We ran revTPSS on MnPd3 (P63/mmc) and found that its magnetic moment is 0.00 μB per atom.
When KClO3 (P-43m) is calculated with DFT (r2SCAN), the magnetic moment is 0.00 μB per atom.
When CrFeIr6 (P-6m2) is calculated with DFT (r2SCAN), the magnetic moment is 0.12 μB per atom.
We ran DFT (r2SCAN) on InAlBi2 (I-42d) and found that its magnetic moment is 0.00 μB per atom.
When IrNi5Cu2 (Immm) is calculated with DFT (r2SCAN), the magnetic moment is 0.41 μB per atom.
We ran DFT (r2SCAN) on Sr3Zn2 (R-3c) and found that its magnetic moment is 0.05 μB per atom.
When La3Rh (Cmcm) is calculated with DFT (r2SCAN), the magnetic moment is 0.06 μB per atom.
We ran DFT (r2SCAN) on Ba3NiO4 (R3c) (remark: the magnetic order is undecided) and found that its magnetic moment is 0.25 μB per atom.
We ran r2SCAN+rVV10 on LuMg2N2 (P-3m1) and found that its magnetic moment is 0.00 μB per atom.
When NbNi2Cu (P4/mmm) (same cell size and shape as NbIr2Cu) is calculated with HISS, the magnetic moment is 0.73 μB per atom.
When Mg2FeIr4Ge3 (P-4m2) is calculated with DFT (r2SCAN), the magnetic moment is 0.35 μB per atom.
We ran rVV10 on V2Pt2Se5Te3 (P3m1) and found that its magnetic moment is 0.21 μB per atom.
We ran DFT (r2SCAN) on Y2Sc6Zr (P-62m) and found that its magnetic moment is 0.00 μB per atom.
We ran DFT (r2SCAN) on GdBiO3 (P63cm) (remark: the magnetic order is undecided) and found that its magnetic moment is 0.47 μB per atom.
When Na4BiPu3S8 (R-3m) is calculated with DFT (r2SCAN), the magnetic moment is 0.94 μB per atom.
We ran r2SCAN+rVV10 on Ag2PuBr8 (C2/m) and found that its magnetic moment is 0.00 μB per atom.
We ran DFT (r2SCAN) on Ta2WRu (Fm-3m) and found that its magnetic moment is 0.00 μB per atom.
We ran mBJ on RbCuMnTe2 (I-4m2) and found that its magnetic moment is 1.00 μB per atom.
When Fe3ZnGe2 (P6/mmm) is calculated with rMS-RPBEl, the magnetic moment is 0.85 μB per atom.
We ran DFT (r2SCAN) on Sc6Si (Cmcm) and found that its magnetic moment is 0.00 μB per atom.
We ran r2SCAN+U on Na2CrF4 (P21/c) and found that its magnetic moment is 0.57 μB per atom.
We ran optB86b-vdW on La2BiN (P4/nmm) and found that its magnetic moment is 0.00 μB per atom.
We ran r2SCAN+U on MgNiSnO4 (Imma) and found that its magnetic moment is 0.00 μB per atom.
When tausonite (SrTiO3) is calculated with DFT (r2SCAN), the magnetic moment is 0.00 μB per atom.
We ran r2SCAN+U on Li3Ni3FeO8 (P-1) and found that its magnetic moment is 0.33 μB per atom.
When SrZnCr(PO4)2 (P-1) is calculated with r2SCAN+U, the magnetic moment is 0.00 μB per atom.
When Zr3Cu5Al6 (Pmmn) is calculated with DFT (r2SCAN), the magnetic moment is 0.04 μB per atom.
When Fe4CoSiB2 (I4/mcm) is calculated with DFT (r2SCAN), the magnetic moment is 1.26 μB per atom. Experimentally, Fe4CoSiB2 (alloy, tetragonal Cr5B3 type, I4/mcm) has a saturation moment per atom of 0.905 μB (5 K, SQUID magnetometry).
We ran r2SCAN+U+rVV10 on NiZrSnO6 (P-1) and found that its magnetic moment is 0.00 μB per atom.
When Pb2TiRuO6 (P4/mmm) is calculated with vdW-DF-C09, the magnetic moment is 0.04 μB per atom.
We ran DFT (r2SCAN) on NdBeSiBN4 (P31c) (remark: 4f moments left out) and found that its magnetic moment is 0.00 μB per atom.
When MnFe2Si (Fm-3m) (+1% biaxial strain in the (001) plane) is calculated with DFT (r2SCAN), the magnetic moment is 1.61 μB per atom. In the lab, unstrained MnFe2Si (L2_1, Fm-3m) shows a saturation moment per atom of 0.6 μB (5 K, bulk, prepared at 900 C).